Simulation summary

- Li4AgCl5 (space group No. 156): hybrid DFT (HSE06) calculated E_g 3.66 eV
- thallium vanadium sulfide (space group No. 217), cell and ions relaxed in r2SCAN+rVV10: hybrid DFT (HSE06) calculated E_g 2.75 eV [observed: optical gap = 1.8 eV (optical transmittance edge)]
- cubic cesium lead trichloride (space group No. 221), cell and ions relaxed in r2SCAN+rVV10: DD-r2SCANH with spin-orbit coupling calculated E_g 2.34 eV
- NdFe10Si2 (space group No. 71): DFT (r2SCAN) (remark: 4f levels left out) calculated E_g 0.00 eV
- KFe2PdI8 (space group P-1): r2SCAN+U+rVV10 calculated E_g 0.50 eV
- Ba5CaMg3 (space group No. 193): DFT (r2SCAN) calculated E_g 0.00 eV
- SnGeBi4Se8, nanosheet: HSEsol calculated E_g 0.20 eV
- Cu2InAlO4 (space group No. 10), biaxially strained by -1% in the (100) plane: hybrid DFT (HSE06) calculated E_g 2.10 eV
- PNH3F5 (space group No. 14): hybrid DFT (HSE06) calculated E_g 10.06 eV
- hexagonal perovskite Ba3MgRu2O9: DFT (r2SCAN) calculated E_g 1.37 eV
- FrBeCl3 (space group No. 12): hybrid DFT (HSE06) calculated E_g 6.97 eV
- AgH2F3 (space group No. 15): DFT (r2SCAN) calculated E_g 2.74 eV
- C6H6N2O2S (space group No. 2): M05-2X calculated E_g 6.42 eV
- Pd2Se3 (space group Cmcm): evGW0@r2SCAN calculated E_g 0.74 eV
- K3Na(NO3)2 (space group No. 164): DFT (r2SCAN) calculated E_g 1.74 eV
- A15 V3Pb: hybrid DFT (HSE06) calculated E_g 0.00 eV [observed: band gap = 0 eV (A15, a metal, no gap)]
- defect chalcopyrite CdIn2Te4 (space group I-4), at 1 GPa: hybrid DFT (HSE06) calculated E_g 1.67 eV [observed: CdIn2Te4 (I-4) at ambient pressure: band gap = 1.26 eV]
- Li2AgBiCl6 (space group No. 146): hybrid DFT (HSE06) calculated E_g 4.22 eV
- half-Heusler TiRhBi: DFT (r2SCAN) calculated E_g 0.91 eV
- InAl3As2P2 (space group P3m1), -1% uniaxial strain along [11-20]: DD-PBE0 calculated E_g 2.03 eV
- Ba6Y2Ga4O15 (space group No. 13): hybrid DFT (HSE06) calculated E_g 5.38 eV
- Rb6PuI8 (space group R-3): r2SCAN+U calculated E_g 1.05 eV
- GdxSc1−xAlO3 (x = 0.5) (space group No. 62), random substitutional alloy: hybrid DFT (HSE06) calculated E_g 6.43 eV
- ErFeAl (space group No. 38): DFT (r2SCAN) (remark: 4f levels left out) calculated E_g 0.00 eV
- Sc5Mg4Hf (space group P4/mmm): DFT (r2SCAN) calculated E_g 0.00 eV
- SrNiPdSi (space group No. 164): hybrid DFT (HSE06) calculated E_g 0.00 eV
- zinc tin phosphide (space group No. 115), biaxially strained by +2% in the (001) plane: HSEsol calculated E_g 1.10 eV [observed: unstrained ZnSnP2 (I-42d): band gap = 1.66 eV (298 K, direct)]
- SrNi2Sn2 (space group P4/nmm): DFT (r2SCAN) calculated E_g 0.00 eV
- Tl2Te2O7 (space group P1): hybrid DFT (HSE06) calculated E_g 1.70 eV
- CuNbS3 (space group Cmcm): hybrid DFT (HSE06) calculated E_g 0.00 eV
- GdGaxSc1−xO3 (x = 0.375) (space group No. 62), random substitutional alloy: hybrid DFT (HSE06) calculated E_g 6.29 eV
- calcium indium sulfide (space group No. 63): hybrid DFT (HSE06) calculated E_g 1.69 eV [observed: CaIn2S4 (Fd-3m): optical gap = 2.03 eV (powder, direct, hydrothermal microspheres, UV-Vis DRS Tauc plot)]